| compound | symmetry | system | functional | remark | result | measured |
|---|---|---|---|---|---|---|
| InAlP2 | P3m1 | -0.75% uniaxial strain along [0001] | M08-SO | - | calculated band gap 4.0 eV | In0.5Al0.5P (zincblende random alloy, F-43m): smallest direct gap = 2.6 eV (film, low-temperature optical absorption) |
| C17H10N5O8Se4 | P-1 | on the lattice of C17H10N5O8S4 | HSE06+D3(BJ) | doubtful: the cell isn't fully relaxed | calculated band gap 1.3 eV | - |
| La2CuGaSe5 | Cmc21 | nitrogen substitutional on selenium (N_Se), site 4a at 0 0.29 0.03, in the growth that favours it most | r²SCAN+rVV10 with HSE06 band edges | - | formation energy with Fermi level at valence band top (charge +2) 3.04 eV; formation energy with Fermi level at valence band top (charge +1) 2.72 eV; formation energy with Fermi level at valence band top (charge 0) 2.40 eV; formation energy with Fermi level at valence band top (charge -1) 3.02 eV | - |
| Ca2TiO4 | Pnma | hole transport | r²SCAN + spin-orbit coupling | - | Seebeck coefficient at 900 K (doping 1e+18 per cm³) 801 μV/K; Seebeck coefficient at 900 K (doping 1e+19 per cm³) 603 μV/K; Seebeck coefficient at 900 K (doping 1e+20 per cm³) 405 μV/K; Seebeck coefficient at 900 K (doping 1e+21 per cm³) 211 μV/K | - |
| In(IO3)3 | R-3 | - | HSE06 | - | calculated layer band gap 5.11 eV | - |
| ordered Ga0.75Al0.25N | Cm | nitrogen-on-aluminum antisite (N_Al) | DD-RSH-CAM | - | transition level above valence band (-1/-2) 4.21 eV; transition level below conduction band (-1/-2) 0.06 eV | - |
| ZrMn4As2 | P42/mnm | - | r²SCAN | - | electrons per atom (filled shells, Zr 4d) 3.3; band centre from the Fermi level (filled shells, Zr 4d) -2.63 eV; electrons per atom (filled shells, Mn 3d) 5.8; band centre from the Fermi level (filled shells, Mn 3d) -2.84 eV; electrons per atom (filled shells, As 4s) 1.6; band centre from the Fermi level (filled shells, As 4s) -12.83 eV | - |
| Al2(SO4)(OH)3Cl·6H2O | C2/c | - | r²SCAN+rVV10 | - | energy above hull 0.0 meV/atom; cohesive energy 4.13 eV/atom; density 2.02 g/cm³ | - |
| ordered Mg0.25Cd0.25Zn0.25Hg0.25Se | Pmm2 | 1 + 1 superlattice | r²SCAN | - | mean electron mass 0.11 m_e | - |
| Sr4Bi2O | I4/mmm | - | r²SCAN+rVV10 | - | energy above hull 0.0 meV/atom; cohesive energy 3.98 eV/atom; density 5.97 g/cm³; formation energy with spin-orbit coupling -1.718 eV/atom | - |
| Ga2SiS | I-42d | -1% uniaxial strain along [100] | r²SCAN | - | lowest optical phonon at the zone centre (negative if imaginary) 84.38 cm⁻¹; mean electronic relative permittivity 10.21; long-wavelength refractive index (mean over directions) 3.195 | - |
| ordered Ga0.25Al0.75P0.25Sb0.75 | Amm2 | selenium substitutional on phosphorus (Se_P), 16.7% Se | r²SCAN | - | lattice constant a 4.266 Å; lattice constant b 8.483 Å; lattice constant c 11.98 Å; mean distance from the doped site to its 4 nearest neighbours 2.642 Å; change in volume per atom 0.903 % | - |
| KPu(AsO4)2 | C2/m | - | r²SCAN | - | sizes of spin moments (with spin-orbit coupling, Pu) 2.60 μB; net spin moment (with spin-orbit coupling) 2.85 μB per formula unit | - |
| PdTiTeO6 | P-31c | at 600 K | r²SCAN | - | lattice thermal conductivity (a) 4.6 W/(m K); lattice thermal conductivity (b) 4.6 W/(m K); lattice thermal conductivity (c) 3.7 W/(m K) | - |
| TaV3Te8 | R-3m | - | r²SCAN+rVV10 | - | quadrupole coupling size (V) 4.36 MHz; highest NQR line (V) 0.894 MHz | - |
| Pb3SiGe4 | Amm2 | - | PBEsol | - | bulk modulus 47 GPa | - |
| ZnPbS2 | P4/mmm | - | r²SCAN | - | volume 22 Å³/atom | - |
| Cs2HgS2 | I4/mmm | - | r²SCANh | - | calculated band gap 3.1 eV | - |
| Na2CeUTe4 | P2/m | - | r²SCAN+rVV10 | - | hole mass (along a) 2.9 m_e; hole mass (along b) 5.1 m_e | - |
| Cs2Li2HfPo4 | C222 | - | r²SCAN+rVV10 | - | energy above hull 0.0 meV/atom; cohesive energy 3.36 eV/atom; density 6.10 g/cm³; formation energy with spin-orbit coupling -0.919 eV/atom | - |
| GeSbTe3 | R-3 | at 300 K | r²SCAN+rVV10 | - | median speed (heat carriers along the best direction) 1.2 km/s; median lifetime (heat carriers along the best direction) 17 ps | - |
| Pd6ZnAs | P4/mmm | - | r²SCAN | - | unscreened plasma energy of free electrons 3.84 eV; least unscreened plasma energy over polarisations 3.78 eV; plasmonic quality −ε1/ε2 at 633 nm 0.20; sunlight absorbed by an opaque piece 35 %; daylight through a 10 nm film 14 %; width of hyperbolic range 0.00 eV | - |
| Sb4O5Br2 | P21/c | - | r²SCAN | - | shear modulus 17.0 GPa; Young's modulus 43.3 GPa; Poisson ratio 0.28; density 5.18 g/cm³; hydrostatic bulk modulus 29.8 GPa; universal anisotropy index 2.0 | - |
| BiInTe2 | R3m | tellurium-on-indium antisite (Te_In), in the growth that favours it most | r²SCAN+rVV10 with HSE06 band edges | further charges may be stable; The perfect crystal gains by a distortion that a defect or a carrier set off in another calculation, so it is probably unstable at 0 K, and these numbers are for the undistorted form | formation energy with Fermi level in mid gap 0.87 eV | - |